Calculated properties

Ag1 Pd2 Ra2 (Immm) by PBEsol with the coupling to phonons → electronic specific heat coefficient γ 6.58 mJ/(mol K²)
Co1 Ga4 Ge1 Ti1 (P4/mmm) by BEEF-vdW → ΔEf -0.2 eV atom⁻¹
ZrTi3N4 (P4/mmm) by PBEsol → ΔEf -1.9 eV atom⁻¹
half-Heusler lithium magnesium nitride by PBEsol → lowest ω_opt(Γ) (< 0 if imaginary) 445.9 cm-1, average ε∞ 5.014, average lattice thermal conductivity at 300 K 20.43 W/m·K, κl,avg (300 K, no isotope scattering) 21.20 W/m·K, static refractive index n(0) averaged over directions 2.239, double refraction (ne − no) 0.000
antimony oxychloride (P4/nmm) by r2SCAN+D4 → ΔEf -1.3 eV atom⁻¹ [measured: SbOCl (monoclinic, P21/c): formation enthalpy = -380 kJ/mol, or -1.31 eV/atom (298 K)]
B3 Ga1 N4 (C2/m) by r2SCAN+D3(BJ) → calculated lowest direct bandgap 2.261 eV
GaP:Mg ([Mg] = 1×10¹⁴ cm⁻³, ε = +0.6%) by effective-mass theory with HSE06 parameters and dopant level → dopant binding energy EB 43.5 meV
Fe1 H2 Nb2 (I4/mmm) by r2SCAN → rms Fermi velocity 3.43 10⁵ m/s
sodium tetrafluoroaurate (I4/mcm) by HSE06 → calculated direct band gap 4.45 eV, mass density 5.70 g cm⁻³ [measured: density = 5.88 g/cm³ (KBrF4 type, powder, X-ray density)]
Ba1 S4 Sr3 (Pm-3m) by PET-OMAD-S (machine-learned potential) → bulk modulus B0 49 GPa
Ga4AsSb3 (Cm), at 1.5 GPa by r2SCAN → a-axis lattice constant 13.99 Å, lattice constant b 4.228 Å, unit-cell parameter c 7.310 Å, mass density 5.612 g cm⁻³, nearest-neighbor distance averaged over all atoms 2.537 Å, minimum distance from As to its nearest neighbors 2.448 Å
K3VO4 (Fmm2), no spin by r2SCAN → calculated bandgap energy 4.3 eV
c-boron phosphide by HSE06 → calculated direct band gap 4.34 eV [measured: BP (F-43m): smallest direct gap = 4.25 eV (film, photo- and electroreflectance)]
hcp Ag (P63/mmc), +1% biaxial strain in the (0001) plane by PBEsol (remark: without LO-TO splitting) → ω_max(Γ) 179 cm-1
Al1 Li1 Ni1 O3 (P3_112) by r2SCAN+U → mass density 4.71 g cm⁻³, energy relative to competing phases 53 meV atom⁻¹
NaSc4Se5 (R3m) by r2SCAN+rVV10 → mass density 4.67 g cm⁻³, energy relative to competing phases 26 meV atom⁻¹, cohesion energy 4.98 eV atom⁻¹, total DOS at the Fermi energy 0.52 per eV per atom
bromide of Millon's base (Hg2NBr) by r2SCAN+rVV10 → lowest optical phonon frequency at Γ 11 cm-1, highest phonon frequency at Γ with the non-analytical term correction 734 cm-1, average polar-mode frequency ⟨ω⟩ 35 cm-1
YOsSi (P4/nmm), (001) surface by r2SCAN → surface energy γ 0.8 J/m^2
Ge1 Mo1 Si1 W1 (P3m1) by r2SCAN (remark: without LO-TO splitting) → ω_max(Γ) 424 cm-1
Mg1 O6 Si2 Zn1 (Pmc2_1) by SevenNet-l3i5+D3(BJ) (machine-learned potential) → VRH shear modulus G 130.1 GPa, Hill Young's modulus EH 333.9 GPa, Voigt-Reuss-Hill Poisson ratio ν_VRH 0.283, isotropic aggregate VP 9.433 km s⁻¹, transverse elastic wave velocity in the polycrystal 5.191 km s⁻¹, Debye temperature from elastic constants 850.2 K
K2SrBr3Cl (C2) by r2SCAN → mass density 3.34 g cm⁻³, energy relative to competing phases 36 meV atom⁻¹, cohesion energy 3.49 eV atom⁻¹
Au1 Li2 Sn1 (F-43m), at 16 GPa by LDA → DOS within ~0.2 eV of EF 0.211 states/eV per atom, avg. Fermi velocity vF 11.71 10⁵ m/s
SbB4As3O16 (I-4) by r2SCAN+rVV10 → ΔEf -1.8 eV atom⁻¹
As1 In3 P2 (I-4m2) by HSE06 → calculated bandgap energy 1.1 eV